Within r2SCAN, Al₂NiRu (Fm-3m, No. 225) is found to have a near-Fermi-level density of states (DOS, window half-width ≈ 0.2 eV) of 0.389 states/eV per atom and an average band velocity magnitude at EF of 4.408 10⁵ m/s.
Within PW91, rocksalt CTa (+2.4% uniaxial strain along [001]) is found to have a near-Fermi-level density of states (DOS, window half-width ≈ 0.2 eV) of 0.320 states/eV per atom, an average band velocity magnitude at EF of 9.441 10⁵ m/s, a free-carrier plasma energy averaged over all directions of 8.167 eV, a Drude plasma frequency for light polarized in the basal plane of 8.229 eV, a c-axis Drude plasma frequency of 8.040 eV and a bulk resistivity × MFP, directional mean of 7.075 10⁻¹⁶ Ω m². As measured, unstrained CTa (Fm-3m) has a plasma energy of 7.9 eV (fit to optical phase data).
D022 Al₃Ta (at 9 GPa) was studied in AM05, where its near-Fermi-level density of states (DOS, window half-width ≈ 0.2 eV) equals 0.141 states/eV per atom.
alpha-Ta2C (P-3m1) (+3% uniaxial strain along [0001], other dimensions held) was studied in PBE, where its near-Fermi-level density of states (DOS, window half-width ≈ 0.2 eV) equals 0.236 states/eV per atom, its strain energy Es equals 18.19 meV atom⁻¹ and its σ (uniaxial, tension positive) equals 13.32 GPa.
Within LDA, a two-dimensional structure of SeSnTe (P3m1, No. 156) (1 layer) is found to have a near-Fermi-level density of states (DOS, window half-width ≈ 0.2 eV) of 0.430 states/eV per atom.
Cu3Au-type InPt₃ was studied in vdW-DF-C09, where its near-Fermi-level density of states (DOS, window half-width ≈ 0.2 eV) equals 0.757 states/eV per atom and its average band velocity magnitude at EF equals 3.911 10⁵ m/s.
AlCNb₂ MAX phase (P6₃/mmc, No. 194) was studied in PBEsol, where its near-Fermi-level density of states (DOS, window half-width ≈ 0.2 eV) equals 0.396 states/eV per atom.
Within LDA, cubic Laves phase NaPt₂ (remark: doubtful) is found to have a near-Fermi-level density of states (DOS, window half-width ≈ 0.2 eV) of 0.389 states/eV per atom.